First-principles data

According to r2SCAN+rVV10, C28H22Cd3O20P4 (P-1) has a V/N of 10.4 Å3/atom. At the BEEF-vdW level, hexagonal WV3C4 (P-6m2) shows a V/N of 9.7 Å3/atom. At the r2SCAN+D3 level, monoclinic MnB4 (P21/c) shows a V/N of 7.1 Å3/atom. Experiment gives MnB4 (C2/m) a volume of 7.33 Å³/atom (diffraction). At the revPBE level, cubic Ba2CoWO6 (Fm-3m) shows a V/N of 13.9 Å3/atom. Measurements on Ba2CoWO6 (Fm-3m) find a volume of 13.33 Å³/atom (diffraction). At the r²SCAN level, tetragonal LiFeP (P4/nmm) (at 1.5 GPa) shows a V/N of 12.9 Å3/atom. According to r2SCAN+rVV10, monoclinic CrBi3As (C2/c) has a V/N of 28.7 Å3/atom. At the PET-OMat-S (machine-learned potential) level, rhombohedral B7As3Sb4 (R3) (-1.2% biaxial strain in the (0001) plane) shows a V/N of 16.1 Å3/atom. According to SOGGA, HfGe2 (Fddd) has a V/N of 17.0 Å3/atom. In experiments on HfGe2 (Cmcm), the volume is 18.03 Å³/atom (diffraction). According to r²SCAN, tetragonal Ti6RhGa5 (P4/mmm) has a V/N of 15.4 Å3/atom. At the PET-OMat-S (machine-learned potential) level, tetragonal In2Au2Sn3 (I4/mmm) shows a V/N of 24.7 Å3/atom. At the r²SCAN level, orthorhombic Pb2MgO5 (Cmcm) shows a V/N of 14.6 Å3/atom. At the HSE06 level, Sc2Co2GeSi (P4mm) shows a V/N of 15.3 Å3/atom. According to r²SCAN, orthorhombic Mo16Ru19Ir18Zn27 (Amm2) has a V/N of 14.1 Å3/atom. At the AM05 level, monoclinic CaCd2C3N6 (C2/m) shows a V/N of 13.7 Å3/atom. At the r2SCAN+rVV10 level, rhombohedral Sr3Y3MgS8 (R-3m) shows a V/N of 24.6 Å3/atom. According to HSE06, Ca3ScNSb2 (Immm) has a V/N of 24.3 Å3/atom. According to r2SCANh, pyrochlore Y2Ti2O7 (Fd-3m) has a V/N of 11.6 Å3/atom. When it is measured, the volume is 11.70 Å³/atom (293 K, diffraction). According to rSCAN, cubic NbW2Mo (Fm-3m) has a V/N of 16.2 Å3/atom. At the HSEsol level, NaTaAs2 (I-42d) shows a V/N of 28.6 Å3/atom. At the r2SCAN+rVV10 level, CaMnC (P4/nmm) shows a V/N of 16.2 Å3/atom. At the r2SCAN+rVV10 level, cubic Sc2TcAl (Fm-3m) shows a V/N of 17.8 Å3/atom. At the LDA level, orthorhombic WAs (Cmcm) shows a V/N of 15.5 Å3/atom. According to r2SCAN+rVV10, Ba6Mg23 (Fm-3m) has a V/N of 30.0 Å3/atom. At the BLYP level, tetragonal KCdP (P4/nmm) shows a V/N of 28.1 Å3/atom.